Calculated properties

compound	symmetry	system	functional	remark	result	observed
SnGa$_3$Ag$_4$Ca$_2$	P$\bar{4}$m2, no. 115	-	r²SCAN	-	ε$_1$ at 633 nm -14; imaginary dielectric function ε$_2$(633 nm) 12	-
NaO	Immm, no. 71	-	r²SCAN	-	mean atomic volume 13 Å³ per atom	NaO (P-62m): volume = 12.48 Å³/atom (diffraction)
InBiSe$_2$	R3m, no. 160	electrons	r²SCAN+SOC	The undoped crystal's own electrons and holes change the coefficient by 10 μV/K or more up to 10¹⁸ per cm³ at 300 K, up to 10¹⁹ at 600 K and up to 10²⁰ at 900 K, and the second set's often at heavier doping and lower temperature too. Those values, of which some even have their sign reversed, hang on the gap, and on giving electrons and holes the same relaxation time. r2SCAN usually makes a gap too narrow. HSE06 gives these bands a gap of 0.20 eV	thermopower at 600 K for a doping level of 1e+18 cm⁻³ -25 uV/K; thermopower at 600 K for a doping level of 1e+19 cm⁻³ -226 uV/K; thermopower at 600 K for a doping level of 1e+20 cm⁻³ -161 uV/K; thermopower at 600 K for a doping level of 1e+21 cm⁻³ -72 uV/K	-
AlGaAsSb	P3m1, no. 156	external pressure of 8 GPa	HSE	-	computed band gap E$_g$ 1.1 eV	-
SeS	C2, no. 5	holes	HSE06+SOC	-	thermopower at 600 K for a doping level of 1e+18 cm⁻³ 697 uV/K; thermopower at 600 K for a doping level of 1e+19 cm⁻³ 499 uV/K; thermopower at 600 K for a doping level of 1e+20 cm⁻³ 304 uV/K; thermopower at 600 K for a doping level of 1e+21 cm⁻³ 138 uV/K	-
K2Hg3Ta2S8	C2	-	r²SCAN+rVV10	-	unsigned quadrupole coupling constant (QCC) of Ta 313 MHz; max. NQR freq. (Ta) 63.5 MHz	-
Ag$_2$CoMg$_8$	Immm, no. 71	-	r²SCAN	-	heat of formation 0.0 eV per atom	-
NiCoLa$_4$	P2$_1$/m, no. 11	-	r²SCAN	-	bare plasma frequency ω$_{pl}$ 2.17 eV; Fermi velocity v$_F$ (rms) 2.51 ×10⁵ m/s; ρ$_0$ × λ 28.4 ×10⁻¹⁶ Ω m²; lowest Drude plasma frequency 1.36 eV; Drude plasma energy (maximum over directions) 2.95 eV; resistivity–mean free path product along the best axis 16.1 ×10⁻¹⁶ Ω m²	-
BeCdSn2P4	I-4	-	Boltzmann equation in r²SCAN	-	proportion of κ$_L$ due to wave-like phonon tunnelling at 300 K (Boltzmann equation, r2SCAN) 0.00 %; ratio of largest to smallest principal lattice thermal conductivity at 300 K from the phonon Boltzmann equation at the r²SCAN level 1.08; lowest directional κ$_L$ at 300 K (r2SCAN, phonon BTE) 17.15 W/m-K; average phonon linewidth-to-frequency ratio at 300 K from the Boltzmann transport equation with r2SCAN 0.50 %; r2SCAN BTE lattice thermal conductivity at 300 K, averaged over x, y and z 18.08 W/m-K	-
Ga$_2$RhSr	Pnma, no. 62	-	r²SCAN	-	R(450 nm) 45 %; R(550 nm) 49 %; R(633 nm) 56 %; R(650 nm) 57 %	-
GaAlSSe$_2$	Cc, no. 9	-	PET-OMAD-S (machine-learned potential)	-	mean atomic volume 24 Å³ per atom	-
InFeSr$_2$O$_5$	Cmc2$_1$, no. 36	-	r²SCAN+U shifted to the HSE06 gap	-	direct absorption onset at α = 1 μm⁻¹ 4.32 eV; computed excess of the optical onset over the energy gap 0.15 eV; direct absorption onset at α = 10 μm⁻¹ 4.55 eV; α$_{direct}$ at λ = 589 nm 0.00 per μm; ideal solar cell efficiency for a 0.5 μm thick absorber with direct absorption only 0.0 %	-